Benchmark for beta-Ag2Se

### Volume
| source | value | notes |
|---|---|---|
| lab | 19.80 Å³/atom | diffraction |
| PET-MAD-S 1.6 (machine-learned potential) | 20.07 Å³/atom | calculated |
| PET-OMAD-S (machine-learned potential) | 18.95 Å³/atom | calculated |
| DFT (r2SCAN) | 20.11 Å³/atom | calculated |
| r2SCAN+rVV10 | 19.63 Å³/atom | calculated |
| MACE-MPA-0+D3(BJ) (machine-learned potential) | 19.47 Å³/atom | calculated |
| DFT (PBEsol) | 19.05 Å³/atom | calculated |
| HSEsol | 19.38 Å³/atom | calculated |
| DFT (PBE) | 20.55 Å³/atom | calculated |
| SCAN+rVV10 | 19.51 Å³/atom | calculated |
| r2SCAN+D4 | 19.74 Å³/atom | calculated |

### Thermal expansion at 300 K
| source | value | notes |
|---|---|---|
| lab | 35.4 10⁻⁶/K | α, orthorhombic, 298 K |
| lab | 31.8 10⁻⁶/K | orthorhombic, 295 to 373 K, average over axes, X-ray diffraction |
| DFT (PBEsol) | 18.67 10⁻⁶/K | calculated |
| PET-OMAD-S (machine-learned potential) | 23.59 10⁻⁶/K | calculated |
| DFT (r2SCAN) | 17.36 10⁻⁶/K | calculated |

### Cohesive energy
| source | value | notes |
|---|---|---|
| lab | 2.91 eV per atom | heats of formation |
| DFT (PBE) | 2.63 eV/atom | calculated |
| DFT (r2SCAN) | 2.89 eV/atom | calculated |
| r2SCAN+rVV10 | 3.14 eV/atom | calculated |

### Density
| source | value | notes |
|---|---|---|
| lab | 8.24 g/cm³ | naumannite, calculated from X-ray cell |
| lab | 8 g/cm³ | - |
| lab | 8.187 g/cm³ | - |
| lab | 8.216 g/cm³ | 288 K |
| r2SCAN+rVV10 | 8.31 g/cm³ | calculated |
| DFT (r2SCAN) | 8.11 g/cm³ | calculated |
| DFT (PBE) | 7.939 g/cm³ | calculated |
| DFT (PBEsol) | 8.56 g/cm³ | calculated |
| r2SCAN+D4 | 8.26 g/cm³ | calculated |
| HSEsol | 8.42 g/cm³ | calculated |

### Debye temperature
| source | value | notes |
|---|---|---|
| lab | 141 K | 298 K |
| DFT (r2SCAN) | 162.6 K | calculated |
| PET-OMAD-S (machine-learned potential) | 173.2 K | calculated |
| DFT (PBEsol) | 170 K | calculated |

### Formation energy
| source | value | notes |
|---|---|---|
| lab | -9 kcal/mol, or -0.13 eV/atom | formation enthalpy, 298 K |
| PET-MAD-S 1.6 (machine-learned potential) | -0.132 eV/atom | calculated |
| SCAN+rVV10 | -0.082 eV/atom | calculated |
| DFT (PBE) | -0.072 eV/atom | calculated |
| DFT (PBEsol) | -0.053 eV/atom | calculated |
| MACE-MPA-0+D3(BJ) (machine-learned potential) | -0.076 eV/atom | calculated |
| DFT (r2SCAN) | -0.133 eV/atom | calculated |
| r2SCAN+rVV10 | -0.125 eV/atom | calculated |
| r2SCAN+D4 | -0.132 eV/atom | calculated |
| HSEsol | -0.148 eV/atom | calculated |

### Heat capacity at 300 K
| source | value | notes |
|---|---|---|
| lab | 83.68 J/(mol K) | heat capacity, 298 K |
| lab | 81.76 J/(mol K) | heat capacity, 298 K |
| lab | 79.2 J/(mol K) | heat capacity, polycrystal, 300 K |
| lab | 81.8 J/(mol K) | heat capacity, 298 K |
| DFT (r2SCAN) | 75.21 J/(K mol Ag2Se) | calculated |
| PET-OMAD-S (machine-learned potential) | 76.86 J/(K mol Ag2Se) | calculated |
| DFT (PBEsol) | 75.3 J/(K mol Ag2Se) | calculated |

### Band gap
| source | value | notes |
|---|---|---|
| lab | 0.07 eV | approximate |
| lab | 0.15 eV | - |
| revTPSS | 0.00 eV | calculated |
| HSEsol | 0.00 eV | calculated |
| TPSS | 0.00 eV | calculated |
| SCAN+rVV10 | 0.00 eV | calculated |
| revPBE | 0.00 eV | calculated |
| DFT (PBEsol) | 0.00 eV | calculated |
| rSCAN | 0.00 eV | calculated |
| r2SCAN+rVV10 | 0.00 eV | calculated |
| DFT (PBE) | 0.00 eV | calculated |
| hybrid DFT (HSE06) | 0.00 eV | calculated |
| r2SCAN+D4 | 0.00 eV | calculated |
| optB88-vdW | 0.00 eV | calculated |
| DFT (r2SCAN) | 0.00 eV | calculated |
| DFT-LDA | 0.00 eV | calculated |

### Entropy at 300 K
| source | value | notes |
|---|---|---|
| lab | 150.7 J/(mol K) | standard entropy, orthorhombic, 298 K |
| lab | 154.6 J/(mol K) | standard entropy, α (naumannite), solid-state EMF cell |
| PET-OMAD-S (machine-learned potential) | 142.6 J/(K mol Ag2Se) | calculated |
| DFT (PBEsol) | 142.7 J/(K mol Ag2Se) | calculated |
| DFT (r2SCAN) | 148.4 J/(K mol Ag2Se) | calculated |